Crystal	Symmetry	expt.	Functional	Remark	Result
monoclinic Al₅InSe₁₂Zn₃	#5	-	HSE06	-	theoretical least direct gap 2.74 eV; theoretical band gap with spin-orbit coupling 2.65 eV
trigonal F₉MnTl₃V₂	#164	-	HSE06	-	theoretical least direct gap 2.33 eV; theoretical band gap with spin-orbit coupling 2.13 eV
monoclinic BiO₄Sc	#13	-	HSE06	-	theoretical least direct gap 2.82 eV; theoretical band gap with spin-orbit coupling 2.83 eV; density 7.04 g/cm³; energy above competing phases 54 meV/atom
orthorhombic Dy₂O₄Sr	#62	-	HSE06	4f levels left out	theoretical least direct gap 5.23 eV
orthorhombic Ca₂H₈Th	#71	-	HSE06	-	theoretical least direct gap 3.30 eV; theoretical band gap with spin-orbit coupling 2.23 eV; theoretical least direct gap with spin-orbit coupling 3.28 eV
tetragonal AsInS₄	#82	-	HSE06	-	theoretical least direct gap 3.36 eV
manganite (HMnO₂)	-	-	GW (G0W0@r2SCAN)	-	theoretical least direct gap 2.72 eV; theoretical band gap with spin-orbit coupling 2.72 eV; quasiparticle weight at valence top 0.69; quasiparticle weight at conduction bottom 0.69
tetragonal Ga₂PoSe₄	#87	-	HSE06	-	theoretical least direct gap 2.48 eV; theoretical band gap with spin-orbit coupling 2.22 eV; theoretical least direct gap with spin-orbit coupling 2.62 eV
rhombohedral CrNi₂O₂₄P₆Ti₃	#146	-	HSE06	-	theoretical least direct gap 1.45 eV
orthorhombic NaO₆Se₂Y	#33	-	HSE06	-	theoretical least direct gap 5.69 eV; theoretical band gap with spin-orbit coupling 5.68 eV
HoFeO3	Pnma	band gap = 2.07 eV (orthorhombic GdFeO3-type perovskite, powder, 300 K, UV-Vis-NIR absorption)	PBE	4f levels left out	theoretical least direct gap 0.56 eV
orthorhombic AgBr₄MgNa	#74	-	HSE06	-	theoretical least direct gap 3.90 eV; theoretical band gap with spin-orbit coupling 3.84 eV